hexagonal cadmium telluride, (10-10) slab
functional: band alignment in G0W0 (on r2SCAN's bands)
surface ionisation energy by G0W0: 6.32 eV
surface electron affinity by G0W0 at the most stable face: 4.47 eV
experiment: CdTe (F-43m): surface ionisation energy 5.8 eV, surface electron affinity 4.28 eV